First-principles data

As measured, unstrained C10H8BrN3O2 (P21/m) has a volume of 11.25 Å³/atom (295 K, diffraction). Within r2SCAN+D3(BJ), monoclinic C10H8BrN3O2 [P21/m] (ε_biax = -1% in the (001) plane) is found to have a volume of 10.4 Å³/atom.

As measured, AlFe (Pm-3m) has a volume of 12.32 Å³/atom (diffraction). Within DFT (r2SCAN), monoclinic AlFe [Cm] is found to have a volume of 12.9 Å³/atom.

tetragonal NpSrNa2F8 [I-4m2] was studied in r2SCAN+U, where its volume equals 14.3 Å³/atom.

rhombohedral Ti2Si5C7 [R3m] was studied in PET-OMat-S+D3(BJ) (machine-learned potential), where its volume equals 11.0 Å³/atom.

Within DFT (LDA), La3Al4Ge2 [C2/m] is found to have a volume of 22.9 Å³/atom.

monoclinic HgPoI [C2/m] was studied in r2SCAN+rVV10, where its volume equals 38.4 Å³/atom.

trigonal GeSi5C5Sn [P3m1] was studied in GFN1-xTB (tight binding), where its volume equals 13.0 Å³/atom.

rhombohedral Sn3Si2 [R-3m] (P = 0.5 GPa) was studied in PET-MAD-S 1.6 (machine-learned potential), where its volume equals 28.5 Å³/atom.

In the lab, Ga (Cmcm) shows a volume of 18.68 Å³/atom (257 K, diffraction). fcc Ga was studied in DFT (r2SCAN), where its volume equals 17.8 Å³/atom.

Experiment gives SnSe2 (P-3m1) at ambient pressure a volume of 25.73 Å³/atom (diffraction). rhombohedral SnSe2 [R-3m] (P = 4.5 GPa) was studied in r2SCAN+rVV10, where its volume equals 24.0 Å³/atom.

monoclinic CdAgKS2 [P2/c] was studied in DFT-PBEsol, where its volume equals 25.5 Å³/atom.

trigonal Ag2KRbTe2 [P-3m1] was studied in hybrid DFT (HSE06), where its volume equals 33.8 Å³/atom.